PdPtZn (No. 65) by r2SCAN -> elastic tensor component C11 256 GPa, elastic tensor component C12 184 GPa, elastic tensor component C13 143 GPa, elastic tensor component C22 219 GPa, elastic tensor component C23 182 GPa, elastic tensor component C33 253 GPa
Pd3Se8 (No. 148) by r2SCAN, for the best-conducting or the mean polarisation (remark: above a zero of ε1 at 1.15 eV that is too damped to count) -> ħω_p of the lowest plasmon (most conductive polarisation or polarisation average) 20.64 eV
NbW4 (No. 139) by SevenNet-0 (machine-learned potential) -> lowest optical phonon frequency at Γ (imaginary shown as negative) 57.23 cm-1
GeReSi17N30H11 (P1) by r2SCAN -> ΔE_f -0.88 eV atom⁻¹
FeRuIr2 (No. 123) by r2SCAN -> ΔE_f -0.08 eV atom⁻¹
KI(110) (Fm-3m)/B6As(10-11) (R-3m) by r2SCAN+rVV10 with HSE06 band edges -> VBM of KI relative to B6As -0.69 eV, CBM of KI relative to B6As 0.63 eV
Y3AsS2 (No. 71) by r2SCAN -> interband imaginary permittivity ε″ at 0.5 eV 10, interband imaginary permittivity ε″ at 0.75 eV 2.9, interband imaginary permittivity ε″ at 1 eV 1.3, interband imaginary permittivity ε″ at 1.25 eV 0.80, interband imaginary permittivity ε″ at 1.5 eV 0.68, interband imaginary permittivity ε″ at 2 eV 0.70
ordered Ta0.5Nb0.5B (No. 38) by r2SCAN -> unscreened free-electron (Drude) plasma energy 4.91 eV, minimum unscreened plasma energy over polarizations 4.24 eV, energy of the lowest-lying plasmon 22.87 eV, −Re(ε)/Im(ε) at a wavelength of 633 nm 0.02, percentage of solar radiation absorbed by an opaque slab 43 %, visible transmittance T_vis at a film thickness of 10 nm 24 %
InBi4Se7 (No. 164) by rVV10 -> bulk modulus 38 GPa
NaBa4Sb3O (No. 140) by r2SCAN+rVV10 -> Bader volume averaged over Na sites 12.2 Å³, Bader volume averaged over Ba sites 29.7 Å³, Bader volume averaged over Sb sites 53.8 Å³, Bader volume averaged over O sites 19.1 Å³
tantalum phosphide (TaP) (No. 109), -1.6% uniaxial deformation along [110] by r2SCAN -> unit-cell parameter a 3.295 Å, lattice parameter c 11.51 Å, density ρ 11.27 g/cm3, average distance from each atom to its closest neighbor 2.506 Å, shortest Ta nearest-neighbour distance 2.506 Å, distance from tantalum to the furthest atom in its first coordination sphere 2.540 Å [lab value: unstrained TaP (I41md): a = 3.318, c = 11.339 Å (295 K, powder X-ray diffraction), density 11.143 g/cm³ (X-ray)]
scheelite-type potassium pertechnetate (No. 88) by r2SCAN with HSE06 band edges (remark: only lower bounds) -> p-type limit of E_F − E_V 1.78 eV, n-type Fermi-level limit below the conduction band edge -0.91 eV